[r2SCAN] Cd3Pt (space group P4/mmm) (remark: doubtful): mean carrier speed at the Fermi energy = 8.802 10⁵ m/s
[r2SCAN+rVV10] Sc5LaSb6 (space group C2/m): CIE L* = 72, CIELAB a* = 0.00, colour coordinate b* = 0.00, C* (CIELAB color) = 0.00
[r2SCAN] Zn2CaSi2 (space group P4/nmm): average imaginary part of the interband relative permittivity (800–2500 nm) = 16
[PBEsol] IrCoRuW (space group Pmmm): lowest zone-center optical phonon frequency (negative if imaginary) = 98.27 cm-1
[r2SCAN] Zn6Ni6Zr (space group Immm): spectral reflectance R(λ) at 450 nm = 55 %, spectral reflectance R(λ) at 550 nm = 60 %, spectral reflectance R(λ) at 633 nm = 67 %, spectral reflectance R(λ) at 650 nm = 68 %
[r2SCAN] monoclinic Cu2SiS3: band-gap shift per unit pressure = 65.0 meV/GPa, calculated ∂Eg/∂(ln V) = -5.76 eV, calculated derivative of the smallest direct gap with respect to ln V = -5.76 eV, bulk modulus of elasticity = 88.6 GPa
[r2SCAN+U] Li3VSiO7C (space group P21/m): ΔE_hull = 46 meV/atom, density ρ = 2.84 g/cm^3
[r2SCAN with spin–orbit coupling] Hf2FePdSb2 (space group I-42d), holes (remark: The undoped crystal's own electrons and holes change the coefficient by 10 μV/K or more up to 10¹⁹ per cm³ at 900 K, and the second set's often at heavier doping and lower temperature too. Those values hang on the gap, and on giving electrons and holes the same relaxation time. HSE06 gives these bands a gap of 1.20 eV): Seebeck coefficient (1e+18 cm⁻³ doping, 600 K) = 792 μV/K, Seebeck coefficient (1e+19 cm⁻³ doping, 600 K) = 598 μV/K, Seebeck coefficient (1e+20 cm⁻³ doping, 600 K) = 400 μV/K, Seebeck coefficient (1e+21 cm⁻³ doping, 600 K) = 209 μV/K
[r2SCAN] CoYC (space group P42/mmc): K0 = 136 GPa
[r2SCAN+U] BiNi2SbO6 (space group R3): calculated min. direct gap = 2.95 eV, calculated band gap with SOC = 2.64 eV
[r2SCAN] LaCuAlGe2 (space group I-4m2): germanium electric field gradient (Vzz) = 10.0 ×10²¹ V/m², η of the EFG at Ge = 0.12, size of the Ge NMR quadrupolar coupling CQ = 47.5 MHz, highest Ge NQR frequency = 7.90 MHz
[r2SCAN+rVV10] HfMgSe3 (space group Cmc21): effective mass of electrons = 0.87 m₀
[PBEsol] Nd3SrTe4 (space group Pm-3m), wavelength: 633, thickness: 10: smallest principal plasma frequency ħω_p = 4.89 eV, Ep,mid/Ep,max of the three principal plasma energies = 1, reflectance at 633 nm = 11 %, plasmonic quality factor −ε1/ε2 at 633 nm = 0.00, L* = 47, color coordinate a* = 0.00
[PBE0] YVO4 (yttrium orthovanadate) (space group I41/amd), at the r2SCAN geometry: calculated band-gap energy = 5.26 eV; vs measured: band gap = 3.8 eV (zircon, single crystal, optical absorption and reflectance)
[r2SCAN+rVV10] ScCaRbCl6 (space group P-31c): ⟨V_Bader⟩(Rb) = 29.0 Å^3, ⟨V_Bader⟩(Ca) = 13.1 Å^3, ⟨V_Bader⟩(Sc) = 9.6 Å^3, ⟨V_Bader⟩(Cl) = 35.3 Å^3
[r2SCAN with spin–orbit coupling] MgGa2SnAs4 (space group I-42m), electrons: Seebeck coefficient (1e+18 cm⁻³ doping, 600 K) = -259 μV/K, Seebeck coefficient (1e+19 cm⁻³ doping, 600 K) = -122 μV/K, Seebeck coefficient (1e+20 cm⁻³ doping, 600 K) = -94 μV/K
[r2SCAN] Zr6Rh7Ga16 (space group Fm-3m): unscreened free-carrier plasma energy ħω_p = 2.31 eV, opaque-surface solar absorptance α_sol = 46 %, visible light transmittance of a 10 nm film = 21 %, average imaginary part of the interband relative permittivity (800–2500 nm) = 30
[r2SCAN+U] Rb3U3Ge2O13 (space group P-62c): net magnetization = 0.00 μ_B/atom
[r2SCAN with spin–orbit coupling] LaBa2SbO6 (space group R-3), conduction-band electrons: peak τ-scaled power factor σS²/τ at 300 K = 12 ×10¹⁰ W/(m K² s), peak τ-scaled power factor σS²/τ at 600 K = 30 ×10¹⁰ W/(m K² s), peak τ-scaled power factor σS²/τ at 900 K = 44 ×10¹⁰ W/(m K² s)
[r2SCAN] Cu12PtO4(PO4)3 (space group Cm): density ρ = 5.78 g/cm^3, formation energy with respect to competing phases = 180 meV/atom, cohesive energy per atom = 4.42 eV atom⁻¹, N(EF) = 0.24 per eV per atom
[r2SCAN with HSE06 band edges] WO3 (tungsten(VI) oxide) (space group P-421m), Ho_W (remark: The perfect crystal gains by a distortion that a defect or a carrier set off in another calculation, so it is probably unstable at 0 K, and these numbers are for the undistorted form): ZPL energy for electron capture by the -2 charge state = 1.48 eV, average phonon energy ⟨ħω⟩ for electron trapping at a defect of charge -2 = 60 meV, classical barrier for electron capture by multiphonon emission at a center of charge -2 = 0.04 eV
[r2SCAN] Ir5Rh2Fe (space group I4/mmm) (remark: metallic, and in good metals electrons carry most of the heat): Pugh ratio (K/G) = 1.74, longitudinal sound velocity = 5.54 km s⁻¹, transverse sound velocity = 3.16 km s⁻¹, Debye-averaged speed of sound = 3.51 km s⁻¹, θ_Debye = 435 K, minimum phonon thermal conductivity = 1.1 W/m·K
[r2SCAN+U] A-site-ordered perovskite Mn4Cu3YO12: modulus of rigidity (G) = 108 GPa, Young modulus = 279 GPa, ν = 0.29, density ρ = 6.01 g/cm^3, bulk modulus of elasticity = 220 GPa, AU = 0.01
[r2SCAN] Fe2YSiC (space group Cmcm): resistivity–mean free path product along the worst axis = 41.0 ×10⁻¹⁶ Ω m²
[r2SCAN+rVV10] CsDy(C2O4)(SO4)·H2O (space group P21/c): Bader partial charge averaged over Cs sites = 0.92 e, Bader partial charge averaged over Dy sites = 2.34 e, Bader partial charge averaged over H sites = 0.64 e, Bader partial charge averaged over C sites = 1.75 e, Bader partial charge averaged over S sites = 4.11 e, Bader partial charge averaged over O sites = -1.35 e
[MACE-MPA-0 (machine-learned potential)] CuInO (space group P21/m) (remark: doubtful: it relaxed to a cell whose proportions differ from the given one's by over 8%): volume = 18.1 Å^3/atom
[r2SCAN] Pd5BaSi2 (space group Immm): elastic stiffness C11 = 143 GPa, elastic stiffness C12 = 79.5 GPa, elastic stiffness C13 = 60.2 GPa, elastic stiffness C22 = 204 GPa, elastic stiffness C23 = 71.5 GPa, elastic stiffness C33 = 118 GPa
[MACE-MPA-0 (machine-learned potential)] SnSO5 (space group C2/c): volume = 13.9 Å^3/atom
[r2SCAN] CaAu9Al2 (space group I41/amd): absorption cross section per particle volume (C_abs/V) for a small sphere immersed in water, 400 to 700 nm = 31 μm²/μm³, absorption cross section per particle volume (C_abs/V) for a small sphere immersed in water, 700 to 1350 nm = 2.1 μm²/μm³
[DD-RSH-CAM] trigonal potassium hexafluorogermanate, Tb_K (remark: further charges may be stable; 4f levels left out): trap level Et − Ev (2+/0) = 9.21 eV, trap depth Ec − Et (2+/0) = 4.27 eV
[r2SCAN] Ag3Sb on Ge(001): γ_int = 0.56 J/m2
[r2SCAN] melt-quenched amorphous Ga0.52Zn0.34Sn0.14Ox (remark: a learned potential made the glass): zero-frequency dielectric constant = 13.623